Simulation summary

- Ca3Ni4Si2 (C2/m): r2SCAN meta-GGA volume 18 Å³ per atom
- cubic Cs2KIrF6 (Fm-3m, no. 225): r2SCAN meta-GGA nearest neighbours (Ir–F) 2.02 Å, nearest neighbours (K–F) 2.53 Å, nearest neighbours (Cs–F) 3.23 Å
- rhombohedral RbAl(SeO3)(SeO4) (R-3m, no. 166): r2SCAN meta-GGA energy above hull 10 meV/atom, cohesive energy 4.25 eV/atom, density 3.80 g/cm³
- orthorhombic YPdZn (Pnma, no. 62): r2SCAN meta-GGA resistivity times mean free path along worst axis 42.3 ×10⁻¹⁶ Ω m²
- hexagonal LaYPd4In2 (P-6m2, no. 187): r2SCAN meta-GGA (remark: metallic, and in good metals electrons carry most of the heat) bulk over shear modulus 2.98, longitudinal sound speed 4.05 km/s, transverse sound speed 1.95 km/s, mean sound speed 2.19 km/s, Debye temperature 236 K, minimum lattice thermal conductivity 0.58 W/(m K)
- cubic HfW (Fd-3m, no. 227): HISS+SOC volume 18 Å³ per atom
- orthorhombic LaPd5Si2 (Immm, no. 71), (0 1 1)-oriented surface, half a plane of La termination above Pd: r2SCAN meta-GGA tensile surface stress averaged over directions 1.1 N/m
- trigonal WO3 (tungstic oxide) (P31c, no. 159), (10-10)-oriented surface: r2SCAN+rVV10 surface ionization energy 8.5 eV
- monoclinic KBN2H6 (P2_1, no. 4), holes in the valence band: HSE06 with spin–orbit coupling (remark: The holes are so heavy that they may hop rather than move in bands, which the calculation assumes) Seebeck coefficient at 600 K (doping 1e+18 per cm³) 834 μV/K, Seebeck coefficient at 600 K (doping 1e+19 per cm³) 636 μV/K, Seebeck coefficient at 600 K (doping 1e+20 per cm³) 437 μV/K, Seebeck coefficient at 600 K (doping 1e+21 per cm³) 240 μV/K
- cubic HfMn (Pm-3m, no. 221): r2SCAN meta-GGA energy of formation 0.0 eV per atom
- orthorhombic K2NaMgBr5 (Cmc2_1, no. 36): r2SCAN meta-GGA r2SCAN gap without the coupling 4.62 eV
- BaSc8As4Se6 (P2/m): GGA-PBEsol density 4.89 g/cm³, energy above competing phases 30 meV/atom, states at Fermi level 0.26 per eV per atom
- BeTe (110) on AlInP2 (100) [zincblende (110)], coincidence cell 3: r2SCAN+rVV10 with HSE06 band edges (remark: this method missed its lab check) valence offset (film less substrate) 0.23 eV, conduction offset (film less substrate) 0.43 eV
- orthorhombic Zr5Ti5Ge6 (Amm2, no. 38), As replacing Ge (As_Ge) (site 1 of 4), 1 in 12: r2SCAN meta-GGA lattice constant a 5.358 Å, lattice constant b 13.44 Å, lattice constant c 7.896 Å, mean distance from the doped site to its 11 nearest neighbours 2.833 Å, change in volume per atom -0.155 %
- Y2Fe17C3 (R-3m): r2SCAN meta-GGA nearest neighbours (Fe–C) 1.89 Å, nearest neighbours (Fe–Fe) 2.41 Å, nearest neighbours (Y–C) 2.52 Å
- ScB2C (Pbam): r2SCAN meta-GGA elastic constant (C11) 510 GPa, elastic constant (C12) 137 GPa, elastic constant (C13) 47.3 GPa, elastic constant (C22) 638 GPa, elastic constant (C23) 48.6 GPa, elastic constant (C33) 308 GPa
- triclinic Cu(NO3)2 (cupric nitrate) (P-1, no. 2): r2SCAN+rVV10 gap slope with pressure -50.2 meV/GPa, calculated gap slope with log volume 1.65 eV, calculated least direct gap slope with log volume 1.43 eV, log moment slope with log volume 0.03, hydrostatic bulk modulus 32.8 GPa
- tetragonal Pd8Se (I4/mmm, no. 139): r2SCAN meta-GGA unscreened plasma energy of free electrons 3.96 eV, least unscreened plasma energy over polarisations 3.77 eV, lowest plasmon 23.59 eV, plasmonic quality −ε1/ε2 at 633 nm 0.90, sunlight absorbed by an opaque piece 26 %, daylight through a 10 nm film 23 %
- monoclinic C3H6O (P2_1/c, no. 14), at 1.5 GPa: r2SCAN+D3(BJ) lattice constant a 9.022 Å, lattice constant b 3.839 Å, lattice constant c 8.584 Å, density 1.312 g/cm³, mean distance to the nearest neighbour 1.105 Å, shortest distance from O to its first shell of neighbours 1.217 Å [experiment: C3H6O (P21/c): a = 9.464, c = 8.939 Å (3 K, neutron powder diffraction, on the paper's own axes)]
- tetragonal MoMnRh2 (I4/mmm, no. 139): r2SCAN meta-GGA nearest neighbours (Mn–Rh) 2.70 Å, nearest neighbours (Mo–Rh) 2.70 Å
- Cd7ZnTe8 (F-43m), Ni on Zn's site: r2SCAN+rVV10 with HSE06 band edges unpaired electrons (charge +1) 3, unpaired electrons (charge 0) 2, unpaired electrons (charge -1) 1
- SrInAs (P3m1): r2SCAN+rVV10 energy above hull 97 meV/atom, cohesive energy 3.41 eV/atom, density 5.18 g/cm³
- Cs2Tl3InBr6 (C2/m): r2SCAN+rVV10 nearest neighbours (Tl–Br) 3.26 Å, nearest neighbours (In–Br) 3.29 Å, nearest neighbours (Cs–Br) 3.51 Å
- KTiF2BrCl (I4/mmm): r2SCAN meta-GGA volume 22 Å³ per atom